DFT results

Within PET-OMat-S (machine-learned potential), monoclinic GeO8Pb3 in P2 (-3% (001) biaxial strain) is found to have a strain energy Es of 15.03 meV atom⁻¹ and a mean in-plane stress σ∥ (positive = tensile) of -6.398 GPa. rhombohedral La2Rh3Zn in R-3m was studied in r2SCAN, where its volume equals 18.9 A^3/atom. triclinic CuO15V6 in P1 was studied in HSE06, where its largest absolute integrated magnetization in any Cu atomic sphere equals 0.76 Bohr magnetons, its largest absolute integrated magnetization in any V atomic sphere equals 0.66 Bohr magnetons and its largest absolute integrated magnetization in any O atomic sphere equals 0.12 Bohr magnetons. Within r²SCAN+rVV10, NpSb in Fm-3m is found to have a volume of 31.4 A^3/atom. Experimentally, it has a volume of 30.58 Å³/atom (diffraction). Within PET-OMat-S (machine-learned potential), monoclinic AlCo3Ge2Mo2W in Pm is found to have a lowest zone-center optical phonon frequency (negative if imaginary) of 68.79 cm⁻¹. Within r²SCAN with HSE06 band edges, a Na-on-In substitution (Na_In) in cubic indium oxide (Wyckoff position 24d at (0.28, 0, 0.25)) (remark: further charges may be stable) is found to have an unpaired electron number in the q = 0 state of 0.00, an unpaired electron number in the q = -1 state of 1 and an unpaired electron number in the q = -2 state of 0.00. rhombohedral cadmium sulfide (CdS) in R3m was studied in r²SCAN and r²SCAN+rVV10 (remark: signs depend on the cell's orientation), where its r33 equals -3.22 pm/V, its r13 equals 1.67 pm/V, its r51 equals 1.62 pm/V and its r22 equals -0.86 pm/V. Within r2SCAN, tetragonal GaRu4Zr5 in P4/mmm is found to have a ratio of absorption cross-section to particle volume for a small sphere suspended in water at wavelengths of 400 to 700 nm of 11 μm²/μm³ and a ratio of absorption cross-section to particle volume for a small sphere suspended in water at wavelengths of 700 to 1350 nm of 4.1 μm²/μm³. rhombohedral Pd4Pt in R-3m was studied in r2SCAN, where its N_4d(EF) of Pd in states/(eV·Pd atom) equals 1.43 and its N_5d(EF) of Pt in states/(eV·Pt atom) equals 1.40. Within r2SCAN, trigonal MgNbO6Te in P-31c is found to have a modulus of the Nb atomic spin moment with SO coupling of 0.15 Bohr magnetons and a total spin moment (SOC included) of 0.98 μB per formula unit. NaBaCe2(CO3)4F in P63/mmc was studied in HSE06, where its ε_inf equals 2.97, its n equals 1.72, its birefringence equals 0.212, its optical reflectivity at photon energies below Eg equals 0.071 and its electronic polarisability equals 24.4 Å³ per formula unit. Within r²SCAN + SOC, orthorhombic Cl5K2MgRb in Immm is found to have a band gap Eg including spin-orbit coupling (r2SCAN) of 5.47 eV.